DFT results

Calculations on LiThBiS (P4/nmm) with r2SCAN yield a m$_{e}$* of 0.47 m0. Calculations on SrCaNF (R3m) with r2SCAN yield a highest polar LO phonon frequency of 542 1/cm. With HSE06+BSE, we obtain for KMgRhH$_{6}$ (F$\bar{4}$3m) an E$_{opt}$ (first bright exciton) of 3.663 eV and a real part of the complex refractive index at 589 nm with excitonic effects of 2.255. Calculations on CaLaCuSe$_{2}$S (Cmcm) with HSE06 + spin-orbit coupling yield an undoped electrical conductivity over relaxation time along the a axis at 900 K of 9.5e-05 ×10¹⁸ per Ω m s, a b-axis electrical conductivity per relaxation time σ/τ of the undoped material at 900 K of 4.6e-05 ×10¹⁸ per Ω m s and an undoped electrical conductivity over relaxation time along the c axis at 900 K of 4e-05 ×10¹⁸ per Ω m s. Calculations on amorphous Ni56Si23Mo21 with r2SCAN (remark: a learned potential made the glass) yield a harmonic vibrational heat capacity per unit mass at 100 K of 0.212 J g⁻¹ K⁻¹, a harmonic vibrational heat capacity per unit mass at 150 K of 0.292 J g⁻¹ K⁻¹, a harmonic vibrational heat capacity per unit mass at 200 K of 0.336 J g⁻¹ K⁻¹, a harmonic vibrational heat capacity per unit mass at 250 K of 0.362 J g⁻¹ K⁻¹, a harmonic vibrational heat capacity per unit mass at 300 K of 0.377 J g⁻¹ K⁻¹ and a harmonic vibrational heat capacity per unit mass at 400 K of 0.395 J g⁻¹ K⁻¹. Calculations on Cs$_{3}$SrNi$_{2}$F$_{9}$ (P$\bar{3}$m1) with r²SCAN+U yield a Néel temperature T$_{N}$ of 29 K, a magnetic transition temperature (MFA) of 81 K, a Curie–Weiss temperature of -83 K, a spin-wave bandwidth of 21 meV and a highest magnon speed of 7.9 km s⁻¹. Calculations on RbHoP$_{4}$O$_{12}$ (P2$_{1}$/c) with r2SCAN yield a m$_{e}$* (14° from c*) of 0.52 m0, an electron effective mass m$_{e}$* along the b direction of 0.53 m0 and an electron mass 14° off the a-axis of 0.56 m0. With r²SCAN+rVV10, we obtain for NaSrI2Br (P21/m) a mean Bader basin volume V$_{Bader}$ of Na of 10.2 Å^3, a mean Bader basin volume V$_{Bader}$ of Sr of 20.1 Å^3, a mean Bader basin volume V$_{Bader}$ of I of 56.1 Å^3 and a mean Bader basin volume V$_{Bader}$ of Br of 45.0 Å^3. Calculations on ScInTe$_{3}$ (Cmc2$_{1}$) with r²SCAN+rVV10 yield a m*$_{DOS}$,h of 0.63 m0, an effective density of states at the valence band edge at 300 K of 1.2e+19 per cm³ and an energy separation between the two highest valence bands of 0.01 eV. Calculations on TlTaS3 (Pnma) with r2SCAN yield a r2SCAN band gap before spin-orbit correction of 0.72 eV. Measurements on TlTaS3 (Pnma) find an optical gap of 0.78 eV (at an unstated temperature). With HSE06, we obtain for InGeMoO$_{6}$ (P4$_{2}$nm) a calculated minimum direct band gap of 2.38 eV. Calculations on TmAu (110)/hexagonal GaN (11$\bar{2}$0) with r²SCAN+rVV10 with HSE06 band edges (remark: this method failed a lab check: a barrier's change between two metals on one substrate; 4f levels left out) yield an n-SBH of 1.16 eV and a p-SBH of 2.04 eV. With r2SCAN, we obtain for PbFCl-type strontium chlorofluoride a magnetization M of 0.00 Bohr magnetons per atom. With r2SCAN, we obtain for HfBeB (P-6m2) an interband imaginary permittivity ε″ at 3 eV of 3.7 and an interband imaginary permittivity ε″ at 5 eV of 9.5. With r2SCAN, we obtain for MgNi$_{2}$Sn$_{4}$ (R$\bar{3}$m) a nickel 3d occupation number per atom of 8.9, a barycentre of the filled part of the Ni 3d band referenced to the Fermi energy of -2.18 eV, a tin 5s occupation number per atom of 1.5, a barycentre of the filled part of the Sn 5s band referenced to the Fermi energy of -7.57 eV, a tin 5p occupation number per atom of 2.9 and a barycentre of the filled part of the Sn 5p band referenced to the Fermi energy of -3.38 eV. Calculations on Ta$_{6}$W$_{3}$Ru (P2$_{1}$/m) with r2SCAN yield a maximum ρλ over the transport axes of 13.5 ×10⁻¹⁶ Ω m². Calculations on the point defect O$_{i}$ in 2H delafossite silver aluminum oxide with HSE06 yield an E(1+/0) - E$_{VBM}$ of 0.51 eV, an E$_{CBM}$ - E(1+/0) of 2.33 eV, an E(0/1−) - E$_{VBM}$ of 1.78 eV, an E$_{CBM}$ - E(0/1−) of 1.06 eV, an E(1−/2−) - E$_{VBM}$ of 2.12 eV and an E$_{CBM}$ - E(1−/2−) of 0.72 eV. With r²SCAN+rVV10, we obtain for C7H13BF3N (P21/m) a mean atomic volume of 7.6 Å³/atom. With HSE06+D3(BJ), we obtain for CH8N4O4S (P-1) (at 0.5 GPa) a calculated energy band gap of 7.02 eV. With HSE06, we obtain for EuFeTeO6 (P-31c) a calculated minimum direct band gap of 2.46 eV. Calculations on LaTiS$_{3}$ (Pnma) with r2SCAN yield a centre of gravity of the occupied S 3p states with respect to the top of the valence band of -3.59 eV. With r²SCAN+rVV10, we obtain for Sb$_{46}$Se$_{41}$Ge$_{13}$ glass (remark: a learned potential made the glass) a ⟨Z*⟩ of Ge of 2.06 e, a ⟨Z*⟩ of Sb of 1.47 e and a ⟨Z*⟩ of Se of -2.32 e. With HISS, we obtain for Y$_{2}$Sc$_{2}$Se$_{3}$S (Pm) (under biaxial strain of -1% in the (001) plane) a calculated energy band gap of 0.00 eV. Calculations on Ag4SeF3 (I4/mmm) with r2SCAN yield a spectral reflectance R(λ) at 450 nm of 15 %, a spectral reflectance R(λ) at 550 nm of 11 %, a spectral reflectance R(λ) at 633 nm of 12 % and a spectral reflectance R(λ) at 650 nm of 13 %. Calculations on V$_{6}$Cr$_{5}$Ru (Immm) with r²SCAN + spin-orbit coupling yield a μ₀M_spin of 0.19 T. With HSE06, we obtain for AgMnCl3 (R-3) a largest sphere-integrated Mn moment magnitude of 4.50 μB. Calculations on WSe$_{2}$ (tungsten diselenide) (P$\bar{6}$m2) (T = 600 K) with r²SCAN+rVV10 yield a wavenumber below which modes carry 50% of the heat in a polycrystal with 100 nm grains of 77 1/cm and a wavenumber below which modes carry 90% of the heat in a polycrystal with 100 nm grains of 117 1/cm. Calculations on Tl$_{2}$PO$_{3}$ (Pbca) with HSE06 yield a calculated energy band gap of 3.45 eV. With r²SCAN+rVV10 with HSE06 band edges, we obtain for a vertical Bi$_{2}$Te$_{3}$/In2Se3-tet heterostructure of monolayers (remark: this method failed a lab check: barrier for holes) a valence-band offset (In$_{2}$Se$_{3}$-tet minus Bi$_{2}$Te$_{3}$) of 0.144 eV. With PBE+D3, we obtain for antifluorite potassium selenide a unit-cell edge length a of 7.607 Å. In experiments on it, a = 7.692 Å (antifluorite). Calculations on parakeldyshite (Na$_{2}$ZrSi$_{2}$O$_{7}$) with r2SCAN yield a calculated minimum direct band gap of 5.42 eV. Calculations on a film of CdSnP$_{2}$ (110) on RbNdSe$_{2}$ (10$\bar{1}$1) with r²SCAN+rVV10 with HSE06 band edges (remark: 4f levels left out) yield a valence-band offset (CdSnP$_{2}$ minus RbNdSe$_{2}$) of 0.89 eV and a conduction-band offset (CdSnP$_{2}$ minus RbNdSe$_{2}$) of -0.42 eV.